Computed values

We ran BEEF-vdW on Pt2S3Te (P3m1) (-1.5% biaxial strain in the (0001) plane) (remark: doubtful: it relaxed to a cell whose proportions differ from the given one's by over 8%) and found that its volume is 23.1 Å³ per atom.
We ran r²SCAN+rVV10 on cuprite (red copper oxide) (nonmagnetic calculation) and found that its volume is 12.6 Å³ per atom. As measured, Cu2O (Pn-3m) has a volume of 12.97 Å³/atom (diffraction).
We ran r²SCAN+rVV10 on stannite-type InMn2CuSe4 (I-42m) and found that its formation energy is -0.73 eV per atom.
When the (111) surface plane of AlGa2Li (P4/mmm) is calculated with r2SCAN, the surface energy is 0.68 J/m².
When Al2Mn5Nb3 (I4/m) (double counting: fixed, bands: r2scan, kelvin: 600) is calculated with r²SCAN+DMFT at 600 K with a fixed double counting, paramagnetic, the paramagnet's gap by DMFT is 0.0 eV, the paramagnet's largest lasting local moment along one axis by DMFT is 0.98 μB and the largest instantaneous local moment along one axis by DMFT is 2.14 μB.
We ran r2SCAN on CoZr2 (I4/mcm) and found that its resistivity times mean free path along worst axis is 19.1 ×10⁻¹⁶ Ω m².
We ran r2SCAN on VO2F (vanadium dioxide fluoride) (Cc) (at T = 600 K) and found that its lattice thermal conductivity (a) is 2.5 W/(m K), its lattice thermal conductivity (b) is 2.5 W/(m K) and its lattice thermal conductivity (c) is 4.2 W/(m K).
When negative charge carriers (e⁻) in C2H3CuN4 (P2_1/c) is calculated with r²SCAN+SOC, the Seebeck coefficient at 600 K (doping 1e+18 per cm³) is -686 μV/K, the Seebeck coefficient at 600 K (doping 1e+19 per cm³) is -487 μV/K, the Seebeck coefficient at 600 K (doping 1e+20 per cm³) is -290 μV/K and the Seebeck coefficient at 600 K (doping 1e+21 per cm³) is -103 μV/K.
We ran r2SCAN on Sn3Mo2Sc4C3 (C2/c) and found that its nearest neighbours (Mo–C) is 2.10 Å, its nearest neighbours (Sc–C) is 2.28 Å, its nearest neighbours (Mo–Sn) is 3.00 Å and its nearest neighbours (Sn–Sn) is 3.01 Å.
We ran r2SCAN on CuNi3Si6 (R-3m) and found that its permittivity at 633 nm (ε1) is 3.1 and its permittivity at 633 nm (ε2) is 19.
When the (010) surface plane of IrPTe (Pmn2_1) (14.7 Å slab) is calculated with PBEsol, the work function is 4.81 eV.
We ran r²SCAN+rVV10 with HSE06 band edges on a fluorine-for-sulfur substitution in ordered GeSe0.25S0.75 (P-1) (Wyckoff position 2i (0.3, 0.81, 0.85), at the chemical potential limit that most favours the defect) and found that its formation energy with Fermi level at valence band top (charge +1) is 0.50 eV, its formation energy with Fermi level at valence band top (charge 0) is 1.53 eV and its formation energy with Fermi level at valence band top (charge -1) is 2.29 eV.
We ran PBEsol on Fe4BaAs4 (P4/mmm) and found that its shear modulus is 37 GPa and its Young's modulus is 97 GPa.
We ran v2-sregTM on a neutral Ti vacancy (site 2 of 2) in Ti4AuGaC2 (P-6m2) (32-atom cell) (remark: doubtful: the average over energy may be far from the value at the Fermi level itself, and can even change the other way) and found that its density of states within about 0.4 eV of the Fermi level is 0.576 states/eV per atom.
When TiTl2Br2F4 (I4/mmm) is calculated with r2SCAN, the formation energy is -2.39 eV per atom.
We ran r²SCAN+rVV10 on Nb4AlTe8 (R3m) and found that its electron effective mass is 1.20 electron masses.